DFT results

As measured, BP (F-43m) at ambient pressure has a volume of 11.68 Å³/atom (diffraction). DFT-PBEsol gives zincblende boron phosphide in F$\bar{4}$3m, #216 (at 10 GPa) a volume of 10.9 Å³/atom. r²SCAN+rVV10 gives BiNa$_{2}$Sb in P4/mmm, #123 a volume of 26.6 Å³/atom. DFT-PBE predicts that Sr(OCN)2 in Fdd2 has a volume of 15.3 Å³/atom. DFT-PBEsol predicts that Zn$_{2}$HgS$_{3}$ in P3m1, #156 has a volume of 21.2 Å³/atom. DFT (r2SCAN) predicts that Sr2CmTaO6 in P21/c has a volume of 14.6 Å³/atom. r²SCAN+rVV10 gives LaAsO$_{3}$ in Pm$\bar{3}$m, #221 a volume of 13.3 Å³/atom. DFT-PBEsol gives ordered Sn$_{0.25}$Si$_{0.75}$ in Fmm2, #42 a volume of 24.5 Å³/atom. DFT (r2SCAN) predicts that PdCo$_{3}$ in Pm$\bar{3}$m, #221 has a volume of 12.0 Å³/atom. DFT (r2SCAN) predicts that OsHfP in P$\bar{6}$2m, #189 has a volume of 15.0 Å³/atom. Measurements on Bi (R-3m) at ambient pressure find a volume of 34.99 Å³/atom (4 K, diffraction). DFT (LDA) gives rhombohedral bismuth (at 1 GPa) a volume of 33.1 Å³/atom. CHGNet 0.3.0 (machine-learned potential) predicts that WNb in P4/nmm, #129 (4 + 4 superlattice) has a volume of 17.2 Å³/atom. hybrid DFT (HSE06) gives NbZr$_{2}$NaN$_{4}$ in Cmmm, #65 a volume of 11.6 Å³/atom. PET-OMat-S+D3(BJ) (machine-learned potential) predicts that 2H-tin disulfide in P$\bar{3}$m1, #164 (at 4.5 GPa) has a volume of 20.2 Å³/atom. r²SCAN+rVV10 predicts that Li2Rh3CuBi3 in P63/mcm has a volume of 17.3 Å³/atom. In experiments on Mg3Sb2 (P-3m1) at ambient pressure, the volume is 26.18 Å³/atom (diffraction). revPBE gives magnesium antimonide in P$\bar{3}$m1, #164 (at 3 GPa) a volume of 25.9 Å³/atom. In the lab, unstrained ZnO (P63mc) shows a volume of 11.90 Å³/atom (298 K, diffraction). DFT-PBEsol gives wurtzite ZnO in P63mc (-0.5% biaxial strain in the (0001) plane) a volume of 11.7 Å³/atom. DFT (LDA) predicts that B2AsN in P-4m2 has a volume of 9.3 Å³/atom. Experiment gives SrF2 (Fm-3m) a volume of 15.54 Å³/atom (diffraction). PW91 predicts that cubic strontium fluoride has a volume of 16.7 Å³/atom. DFT (r2SCAN) gives CuBeP in F-43m a volume of 12.6 Å³/atom. hybrid DFT (HSE06) predicts that HgMg$_{2}$F$_{6}$ in R3, #146 has a volume of 14.1 Å³/atom. As measured, Ti2CS (P63/mmc) at ambient pressure has a volume of 12.49 Å³/atom (diffraction). DFT (r2SCAN) predicts that H-phase Ti$_{2}$CS (at 5 GPa) has a volume of 12.2 Å³/atom. As measured, CaS (Fm-3m) has a volume of 23.03 Å³/atom (diffraction). DFT-PBEsol predicts that rock-salt CaS in Fm-3m has a volume of 22.3 Å³/atom. DFT (r2SCAN) predicts that ZnAuHf in P6$_{3}$/mmc, #194 has a volume of 17.9 Å³/atom. DFT (r2SCAN) gives GaCuMg in Amm2, #38 a volume of 15.5 Å³/atom. PBE+D3(BJ) gives ordered Mg$_{0.5}$Zn$_{0.5}$O in R$\bar{3}$m, #166 a volume of 9.6 Å³/atom. r²SCAN+rVV10 predicts that Gd$_{3}$CTeBr$_{2}$ in I4$_{1}$22, #98 has a volume of 25.7 Å³/atom. DFT (r2SCAN) gives Mg$_{2}$ZnN$_{2}$ in P$\bar{3}$m1, #164 a volume of 11.2 Å³/atom. DFT-PBEsol predicts that TiNbCu2 in P-6m2 has a volume of 14.3 Å³/atom. In the lab, unstrained SiO2 (P3121) shows a volume of 12.58 Å³/atom (diffraction). DFT-PBEsol predicts that beta-cristobalite silica in I$\bar{4}$2d, #122 (+1% uniaxial strain along [001]) has a volume of 15.4 Å³/atom. Experiment gives NbPt2 (Immm) a volume of 15.60 Å³/atom (diffraction). DFT (r2SCAN) predicts that NbPt2 in Immm has a volume of 15.8 Å³/atom. As measured, PdSe (P42/mbc) has a volume of 19.50 Å³/atom (153 K, diffraction). DFT-PBE predicts that PdSe in P63/mmc has a volume of 18.7 Å³/atom. DFT (r2SCAN) gives Rh$_{6}$BaB$_{4}$ in P6/mmm, #191 (no spin) a volume of 14.4 Å³/atom.